Computed values

InYBa₂Se₅ [Cmc2₁, No. 36] was studied in r²SCAN0, where its calculated least direct gap equals 3.06 eV. When it is measured, the band gap is 2.31 eV (powder, diffuse reflectance).

α-trilithium nitride (r2SCAN-optimized structure) was studied in CAM-B3LYP, where its calculated least direct gap equals 5.25 eV.

Mo₂Ta₂O₁₁ [R-3m, No. 166] was studied in HSE06, where its calculated least direct gap equals 4.06 eV.

Within HSE06, Y₂O₄ [C2/m, No. 12] is found to have a calculated least direct gap of 5.96 eV.

GaZnPS [Pmn2₁, No. 31] was studied in r2SCAN, where its calculated least direct gap equals 2.35 eV.

Within HSE06, GaMgSiAs₃ [Cc, No. 9] is found to have a calculated least direct gap of 1.82 eV.

MnPS3 [C2/m] was studied in HSE06, where its calculated least direct gap equals 3.21 eV. Measurements on it find a band gap of 3.0 eV.

RbPb2CeCl8 [P2/m] was studied in HSE06, where its calculated least direct gap equals 4.12 eV.

Cs4KNaSb2 [P-6m2] was studied in r²SCAN+rVV10, where its calculated least direct gap equals 0.73 eV and its calculated band gap with spin-orbit coupling equals 0.52 eV.

Within HSE06, W₂UNa₂O₁₀ [P-1, No. 2] is found to have a calculated least direct gap of 4.13 eV, a calculated band gap with spin-orbit coupling of 3.83 eV and a calculated least direct gap with spin-orbit coupling of 3.83 eV.

K2CuCoCl6 [P-1] was studied in HSE06, where its calculated least direct gap equals 2.50 eV.

Within HSE06, YBiO4 [P21/c] is found to have a calculated least direct gap of 2.25 eV.

Within HSE06, ReSrO₃ [Pnma, No. 62] is found to have a calculated least direct gap of 2.74 eV.

Within r²SCANh, Nb₂Hg₂O₇ pyrochlore is found to have a calculated least direct gap of 2.41 eV, a density of 8.14 g/cm³ and an energy above competing phases of -11 meV/atom.

NbMnCl₆ [C2/c, No. 15] was studied in HSE06, where its calculated least direct gap equals 1.64 eV.

AuNpI6 [C2/m] was studied in HSE06, where its calculated least direct gap equals 1.44 eV.